We ran r2SCAN on Ca3PCl3 (Pm-3m, no. 221) and found that its lowest optical phonon at the zone centre (negative if imaginary) is 77.10 cm⁻¹, its mean linear thermal expansion coefficient at 300 K is 12.83 10⁻⁶/K, its mean Grüneisen parameter at 300 K is 1.150, its heat capacity at constant pressure at 300 K is 165.90 J/(mol K) and its entropy at 298.15 K is 231.63 J/(mol K).
When RuPSe (P2_1/c, no. 14) is calculated with PBEsol, the lowest optical phonon at the zone centre (negative if imaginary) is 133.1 cm⁻¹, the mean linear thermal expansion coefficient at 300 K is 5.908 10⁻⁶/K, the mean Grüneisen parameter at 300 K is 1.345, the heat capacity at constant pressure at 300 K is 65.88 J/(mol K) and the entropy at 298.15 K is 68.37 J/(mol K).
When AuAg (Pmmn, no. 59) is calculated with PBEsol, the lowest optical phonon at the zone centre (negative if imaginary) is 53.81 cm⁻¹, the mean linear thermal expansion coefficient at 300 K is 15.45 10⁻⁶/K, the mean Grüneisen parameter at 300 K is 2.771, the heat capacity at constant pressure at 300 K is 51.08 J/(mol K) and the entropy at 298.15 K is 88.86 J/(mol K). In experiments on Au0.5Ag0.5 (alloy, Fm-3m), the linear thermal expansion coefficient is 16.4 10⁻⁶/K (273 to 373 K, weighing in water at several temperatures).
We ran PBEsol on pyrite-type silicon(IV) oxide (SiO2) and found that its lowest optical phonon at the zone centre (negative if imaginary) is 321.5 cm⁻¹, its mean linear thermal expansion coefficient at 300 K is 4.772 10⁻⁶/K, its mean Grüneisen parameter at 300 K is 1.453, its heat capacity at constant pressure at 300 K is 43.68 J/(mol K) and its entropy at 298.15 K is 25.566 J/(mol K). In experiments on SiO2 (amorphous, fused silica), the linear thermal expansion coefficient is 0.55 10⁻⁶/K (mean). In experiments on SiO2 (quartz, P3121), the standard entropy is 41.8 J/(mol K) (298 K, third-law calorimetry). In experiments on SiO2 (α), the Grüneisen parameter is 0.7. In experiments on SiO2 (α-quartz, P3121), the heat capacity is 43.8 J/(mol K) (single crystal, 298 K).
When Hf2N (dihafnium nitride) (R-3m, no. 166) is calculated with PET-OMAD-S (machine-learned potential), the lowest optical phonon at the zone centre (negative if imaginary) is 118.7 cm⁻¹, the mean linear thermal expansion coefficient at 300 K is 7.711 10⁻⁶/K, the mean Grüneisen parameter at 300 K is 1.739, the heat capacity at constant pressure at 300 K is 64.59 J/(mol K) and the entropy at 298.15 K is 85.02 J/(mol K).
We ran PBEsol on InAl4N5 (Imm2, no. 44) and found that its lowest optical phonon at the zone centre (negative if imaginary) is 122.5 cm⁻¹, its mean electronic relative permittivity is 5.201, its mean linear thermal expansion coefficient at 300 K is 3.197 10⁻⁶/K, its mean Grüneisen parameter at 300 K is 0.750, its heat capacity at constant pressure at 300 K is 162.8 J/(mol K) and its entropy at 298.15 K is 130.2 J/(mol K). As measured, Al0.8In0.2N (alloy, P63mc) has an electronic permittivity of 4.8 (film, along c, 300 K, spectroscopic ellipsometry).
We ran r2SCAN on cotunnite (lead dichloride) (PbCl2) (pressurized to 8 GPa) and found that its lowest optical phonon at the zone centre (negative if imaginary) is 35.00 cm⁻¹, its mean linear thermal expansion coefficient at 300 K is 13.11 10⁻⁶/K, its mean Grüneisen parameter at 300 K is 1.648, its heat capacity at constant pressure at 300 K is 72.72 J/(mol K) and its entropy at 298.15 K is 116.13 J/(mol K). Measurements on PbCl2 (C23, Pnma) at ambient pressure find a heat capacity of 77.8 J/(mol K) (298 K). Measurements on PbCl2 (Pnma) at ambient pressure find a linear thermal expansion coefficient of 31 10⁻⁶/K (293 to 393 K) and a standard entropy of 32.5 cal/(mol K) (single crystal, 298 K, emf cell measurements).
When NbSi (Cmcm, no. 63) is calculated with PBEsol, the lowest optical phonon at the zone centre (negative if imaginary) is 184.8 cm⁻¹, the mean linear thermal expansion coefficient at 300 K is 7.696 10⁻⁶/K, the mean Grüneisen parameter at 300 K is 1.890, the heat capacity at constant pressure at 300 K is 44.30 J/(mol K) and the entropy at 298.15 K is 48.94 J/(mol K).